First-principles data

Crystal, Space group, Theory, Result, lab value
Ca3Rh2Si4, C2/m, DFT-r2SCAN, hull distance 88 meV/atom; cohesive energy 4.74 eV per atom; DOS at the Fermi level 0.40 per eV per atom; unrenormalized Sommerfeld coefficient γ_0 8.46 mJ/(mol K²); crystallographic density D_x 4.13 g/cm3, -
tetragonal Sc2MgPt4Ga, "P4/mmm, no. 123", DFT-r2SCAN, hull distance 44 meV/atom; cohesive energy 5.50 eV per atom; DOS at the Fermi level 0.35 per eV per atom; unrenormalized Sommerfeld coefficient γ_0 6.64 mJ/(mol K²); crystallographic density D_x 12.28 g/cm3; E_form (SOC) -1.053 eV per atom, -
orthorhombic Ca3Ag2Au9, "Immm, no. 71", DFT-r2SCAN, hull distance 34 meV/atom; cohesive energy 3.56 eV per atom; DOS at the Fermi level 0.25 per eV per atom; unrenormalized Sommerfeld coefficient γ_0 8.1 mJ/(mol K²); crystallographic density D_x 11.82 g/cm3; E_form (SOC) -0.500 eV per atom, -
monoclinic Pd2AsTe, "P21/c, no. 14", "r2SCAN, harmonic, at constant volume", harmonic heat capacity at 298 K by r2SCAN 96.8 J/(mol K), -
tetragonal Ti4TaC5, "I4/m, no. 87", DFT-r2SCAN, hull distance 0.0 meV/atom; cohesive energy 7.45 eV per atom; DOS at the Fermi level 0.20 per eV per atom; unrenormalized Sommerfeld coefficient γ_0 4.7 mJ/(mol K²); crystallographic density D_x 6.94 g/cm3; E_form (SOC) -0.973 eV per atom, -
hexagonal Ni2AsS2, "P63/mmc, no. 194", r2SCAN+rVV10, hull distance 108 meV/atom; cohesive energy 4.15 eV per atom; DOS at the Fermi level 0.35 per eV per atom; unrenormalized Sommerfeld coefficient γ_0 4.05 mJ/(mol K²); crystallographic density D_x 5.63 g/cm3, -
triclinic Gd3CuO6, "P-1, no. 2", "r2SCAN+U, quasi-harmonic to first order, at constant pressure, with the electrons' part, if any", constant-pressure heat capacity C_p at room temperature calculated with r2SCAN+U 204 J/(mol K), -
MgAl3ON3, Pmn21, "r2SCAN, harmonic", ratio of upper to lower edge energy of the lowest-energy phonon gap with the r2SCAN meta-GGA (taken as 1 if gapless) 1; E_ZPE (r2SCAN) 92.0 meV/atom; vibrational entropy S_vib at 298 K (r2SCAN) 91.2 J/(mol K), -
tetragonal Sr2CaSiO, "P4/mmm, no. 123", DFT-r2SCAN, hull distance 60 meV/atom; cohesive energy 4.14 eV per atom; DOS at the Fermi level 0.009 per eV per atom; unrenormalized Sommerfeld coefficient γ_0 0.10 mJ/(mol K²); crystallographic density D_x 3.60 g/cm3, -
VAu, Cmmm, PBEsol+DMFT, γ 11.616 mJ/(mol K²), -
cubic La6Mg23Si, "Fm-3m, no. 225", "r2SCAN, quasi-harmonic to first order, at constant pressure, with the electrons' part, if any", heat capacity at constant pressure at room temperature (r2SCAN) 732 J/(mol K), -
tetragonal CrPd6Au, "P4/mmm, no. 123", DFT-r2SCAN, hull distance 0.0 meV/atom; cohesive energy 4.05 eV per atom; DOS at the Fermi level 1.24 per eV per atom; unrenormalized Sommerfeld coefficient γ_0 23.36 mJ/(mol K²); crystallographic density D_x 12.19 g/cm3; E_form (SOC) -0.117 eV per atom, -
orthorhombic BaPt5Ga3, "Cmcm, no. 63", DFT-r2SCAN, hull distance 30 meV/atom; cohesive energy 5.10 eV per atom; DOS at the Fermi level 0.33 per eV per atom; unrenormalized Sommerfeld coefficient γ_0 7.11 mJ/(mol K²); crystallographic density D_x 12.89 g/cm3; E_form (SOC) -0.734 eV per atom, -
orthorhombic NbMo2, "Fmmm, no. 69", DFT-r2SCAN, hull distance 45 meV/atom; cohesive energy 5.97 eV per atom; DOS at the Fermi level 0.52 per eV per atom; unrenormalized Sommerfeld coefficient γ_0 3.69 mJ/(mol K²); crystallographic density D_x 9.65 g/cm3, -
orthorhombic CsDyCdTe3, "Cmcm, no. 63", r2SCAN+rVV10, entropy of lattice vibrations at 50 K 64.8 J/(mol K); entropy of lattice vibrations at 100 K 142.2 J/(mol K); entropy of lattice vibrations at 200 K 237.6 J/(mol K); entropy of lattice vibrations at 298 K 295.8 J/(mol K); entropy of lattice vibrations at 600 K 399.6 J/(mol K); entropy of lattice vibrations at 1000 K 475.8 J/(mol K), -
rhombohedral RhPt2Al4, "R-3m, no. 166", PBEsol+DMFT, γ 2.282 mJ/(mol K²), -
orthorhombic CaFeN3, "Cmcm, no. 63", PBEsol+DMFT, γ 10.835 mJ/(mol K²), -
tetragonal Ni5Cd, "P4/mmm, no. 123", PBEsol+DMFT, γ 92.70 mJ/(mol K²), -
NaLiTe, Pnma, r2SCAN+rVV10, heat capacity at constant volume (50 K) 25.5 J/(mol K); heat capacity at constant volume (100 K) 47.1 J/(mol K); heat capacity at constant volume (200 K) 64.5 J/(mol K); heat capacity at constant volume (298 K) 69.6 J/(mol K); heat capacity at constant volume (600 K) 73.5 J/(mol K); heat capacity at constant volume (1000 K) 74.4 J/(mol K), -
Sr2MgOsO6, I4/m, "r2SCAN, harmonic", "vibrational entropy S_vib at 298 K (r2SCAN) 224 J/(mol K); highest zone-centre mode frequency from r²SCAN, neglecting LO–TO splitting 818 1/cm; largest imaginary phonon frequency (r2SCAN, given as negative, 0 if none) 0 1/cm; min. optical phonon freq. at Γ (DFT-r2SCAN, neg. if imag.) 32 1/cm; mean phonon wavenumber at the r²SCAN level 322 1/cm; E_ZPE (r2SCAN) 59.8 meV/atom", -
Cr12AlGaGe2, Fm-3, PBEsol+DMFT, γ 42.02 mJ/(mol K²), -
tetragonal RuAl2, "I4/mmm, no. 139", DFT-r2SCAN, heat capacity at constant volume (50 K) 6.3 J/(mol K); heat capacity at constant volume (100 K) 26.7 J/(mol K); heat capacity at constant volume (200 K) 54.0 J/(mol K); heat capacity at constant volume (298 K) 63.9 J/(mol K); heat capacity at constant volume (600 K) 72.0 J/(mol K); heat capacity at constant volume (1000 K) 73.8 J/(mol K), "RuAl2 (orthorhombic TiSi2 type, Fddd): heat capacity 62.01 J/(mol K) (ceramic, 300 K, laser flash)"
tetragonal Ca4GeAs, "P4/mmm, no. 123", DFT-r2SCAN, hull distance 21 meV/atom; cohesive energy 3.44 eV per atom; DOS at the Fermi level 0.43 per eV per atom; unrenormalized Sommerfeld coefficient γ_0 6.06 mJ/(mol K²); crystallographic density D_x 2.90 g/cm3, -
Hf2ZrAu, P4/mmm, DFT-r2SCAN, hull distance 62 meV/atom; cohesive energy 5.75 eV per atom; DOS at the Fermi level 0.71 per eV per atom; unrenormalized Sommerfeld coefficient γ_0 6.68 mJ/(mol K²); crystallographic density D_x 12.76 g/cm3; E_form (SOC) -0.309 eV per atom, -